Calculated properties

SrCa2Au3 (space group P4/mmm) was studied in r²SCAN, where its C11 equals 76.1 GPa, its C12 equals 37.8 GPa, its C13 equals 38.6 GPa, its C33 equals 80.7 GPa, its C44 equals 22.3 GPa and its C66 equals 22.2 GPa.

Within PET-OMAD-S (machine-learned potential), GeSi13 (space group Cm) (+1.6% uniaxial strain along [010], other dimensions held) is found to have a strain energy per atom of 2.444 meV/atom and a uniaxial normal stress (compression negative) of 2.420 GPa.

Within r²SCAN, Cu2ScO4 (space group C2/c) (remark: without LO-TO splitting) is found to have a highest Γ-point phonon frequency of 679 cm⁻¹.

Within LDA, CdO (space group Pm-3n) is found to have a lowest zone-center optical phonon frequency (negative if imaginary) of 44.29 cm⁻¹.

Within r²SCAN, Ba2RhPtGe (space group P4/nmm) is found to have an asymmetry parameter η of the Rh EFG tensor of 0.00, an EFG tensor eigenvalue V_zz for Ge of -1.26 ×10²¹ V/m², an asymmetry parameter η of the Ge EFG tensor of 0.00, an absolute value of eQV_zz/h at the germanium nucleus of 5.97 MHz and a highest nuclear quadrupole resonance frequency of germanium of 0.994 MHz.

Sr2Cu3Ga5 (space group P-4m2) was studied in r²SCAN, where its modulus of elasticity in shear equals 27.9 GPa, its Young's modulus (Y) equals 73.5 GPa, its negative ratio of transverse to axial strain equals 0.32, its density equals 6.13 g/cm^3, its bulk modulus (K) equals 66.9 GPa and its universal anisotropy index (5G_V/G_R + K_V/K_R − 6) equals 0.16.

Within HSE, a PbAl2O4(120) slab (space group Ama2) (terminated by a half layer of O over O and Al, from the bulk band edges) is found to have a surface electron affinity of 2.21 eV.

Dy-BTC (C9H3DyO6) was studied in r2SCAN+rVV10, where its occupation n_2p per O atom equals 4.7 and its VBM-referenced center of mass of the occupied O 2p partial DOS equals -2.74 eV.

Sb2Se3 (space group P21/m) was studied in r2SCAN+rVV10, where its bulk elastic modulus equals 28 GPa. As measured, Sb2Se3 (Pnma) has a bulk modulus of 30 GPa (powder, pressure-volume equation of state).

MnCo3Ga2 (space group Cmmm) was studied in r²SCAN, where its density equals 8.73 g/cm^3, its signed distance to the hull of all other phases (positive above) equals 14 meV/atom, its cohesive energy of the solid equals 4.05 eV atom⁻¹ and its N(E_F) equals 0.44 per eV per atom.

Within PBEsol on HSE06 bands + SOC, B2PSb (space group R3m) (biaxially strained by +4.5% in the (11-20) plane) is found to have a spherically averaged electron mobility μ_n (300 K) of 546.6 cm2/V·s, a mean mobility of electrons parallel to the strained plane at room temperature of 601.4 cm2/V·s and a μ_e at room temperature (⊥ strained plane) of 437.1 cm2/V·s.

Within r²SCAN, the (10-10) surface of TiPdAl (space group P63/mmc) (11.5 Å film) is found to have an average DOS within approximately ±0.2 eV of the Fermi level of 0.857 states/eV per atom.

MgVO3 (space group Cmcm) was studied in r2SCAN+U, where its modulus of elasticity in shear equals 36.7 GPa, its Young's modulus (Y) equals 99.9 GPa, its negative ratio of transverse to axial strain equals 0.36, its density equals 2.95 g/cm^3, its bulk modulus (K) equals 120 GPa and its universal anisotropy index (5G_V/G_R + K_V/K_R − 6) equals 2.6.

Nb5VRhNi (space group Pmm2) was studied in HSE, where its V/N equals 15.9 Å^3/atom.

Within r²SCAN, VWAl (space group Cmcm) is found to have a V/N of 14.5 Å^3/atom.

Within SevenNet-0 (machine-learned potential), Ti3S (space group R-3c) (remark: doubtful: it relaxed to a cell whose proportions differ from the given one's by over 8%) is found to have a lowest zone-center optical phonon frequency (negative if imaginary) of 71.72 cm⁻¹.

SnHgBe2Te4 (space group P3m1) was studied in rSCAN, where its average DOS within approximately ±0.2 eV of the Fermi level equals 0.309 states/eV per atom.

Within r2SCAN with HSE06 band edges, Al replacing Zn in Zn3Mo2O9 (space group P21/m) (on the 2a site, fractional coordinates 0, 0, 0) (remark: further charges may be stable) is found to have a zero-phonon line for hole capture in charge state 0 of 3.15 eV, a d_FC (hole capture, initial charge state 0) of 1.02 eV, a ⟨ħω⟩ (h⁺ capture, initial q = 0) of 78 meV, a HR factor S, lower limit (h⁺ capture, charge state 0) of 13.1, a crossing-point barrier for nonradiative multiphonon hole capture by the center in charge state 0 of 1.11 eV and an emission peak energy for radiative hole capture in charge state 0 of 2.13 eV.

Within r²SCAN, ullmannite-type IrSbSe (space group P213) is found to have a √⟨u²⟩ per Cartesian component for Ir at 298 K of 0.054 Å, a √⟨u²⟩ per Cartesian component for Sb at 298 K of 0.059 Å and a √⟨u²⟩ per Cartesian component for Se at 298 K of 0.061 Å.

Within r²SCAN, BaAu4Sn12 (space group Im-3) is found to have a calculated energy gap including spin-orbit interaction of 0.00 eV.

Sr2Au3Zn (space group Fmmm) was studied in r²SCAN, where its density of states at the Fermi level equals 0.52 per eV per atom.

Within r2SCAN+U, Fr2NpO3 (space group Cmc21) is found to have an occupation n_6d per Np atom of 1.7, a VBM-referenced center of mass of the occupied Np 6d partial DOS of -3.64 eV, an occupation n_5f per Np atom of 3.7, a VBM-referenced center of mass of the occupied Np 5f partial DOS of -1.47 eV, an occupation n_2p per O atom of 4.9 and a VBM-referenced center of mass of the occupied O 2p partial DOS of -3.01 eV.

Electron carriers in Sr2Sb2O7 (space group Imma) was studied in r2SCAN + SOC, where its thermoelectric power at 900 K and a carrier density of 1e+18 cm⁻³ equals -498 μV/K, its thermoelectric power at 900 K and a carrier density of 1e+19 cm⁻³ equals -302 μV/K and its thermoelectric power at 900 K and a carrier density of 1e+20 cm⁻³ equals -129 μV/K.

Within r2SCAN+rVV10, Sr4SnSe5 (space group I4) is found to have a splitting of the top two valence bands of 1.17 eV.